MgLaRhSi2 in I-4m2
functional: MACE-MPA-0 (machine-learned potential)
B$_0$: 105 GPa

trigonal silver indium gallium oxide Ag$_2$InGaO$_4$ in P$\bar{3}$m1, #164
functional: r²SCANh
static dielectric constant κ: 10

Cu2Al2Te3S in C2, at 600 K
functional: r²SCAN+rVV10
lattice thermal conductivity κ$_L$ of an individual 100 nm crystallite along the a axis: 1.9 W m⁻¹ K⁻¹
intragranular κ$_{lat}$ along the b axis (grain size 100 nm): 1.9 W m⁻¹ K⁻¹
c-axis lattice thermal conductivity of a single 100 nm grain: 1.9 W m⁻¹ K⁻¹

SrGd$_2$O$_4$(001) with a nickel(110) overlayer
functional: r²SCAN+rVV10
remark: this method failed a lab check: work of separation
ideal work of separation: 1.53 J/m²

orthorhombic HfGeTe$_4$ in Cmc2$_1$, #36
functional: r²SCAN+rVV10
computed minimum direct energy gap: 0.56 eV
computed band gap with SOC: 0.38 eV
experiment: optical gap 0.6 eV (assuming an indirect gap, at room temperature, from a Tauc plot of absorption)

rhombohedral calcium zirconate in R3c, #161, neutral calcium vacancy, Ca-rich
functional: r2SCAN meta-GGA
formation energy E$_f$: 10.1 eV

α-silver gallium oxide in R$\bar{3}$m, #166
functional: SevenNet-l3i5 (machine-learned potential)
mean atomic volume: 13 Å3/atom
experiment: AgGaO2 (Pna21): volume 13.59 Å³/atom (293 K, diffraction)

tetragonal barium gallium aluminum silicide Ba$_2$Ga$_3$Al$_4$Si in P$\bar{4}$m2, #115
functional: r2SCAN meta-GGA
PDOS(E$_F$) of barium 5d orbitals per eV per atom of Ba: 0.19
PDOS(E$_F$) of gallium 4s orbitals per eV per atom of Ga: 0.030
PDOS(E$_F$) of gallium 4p orbitals per eV per atom of Ga: 0.22
PDOS(E$_F$) of aluminum 3p orbitals per eV per atom of Al: 0.14
PDOS(E$_F$) of silicon 3p orbitals per eV per atom of Si: 0.23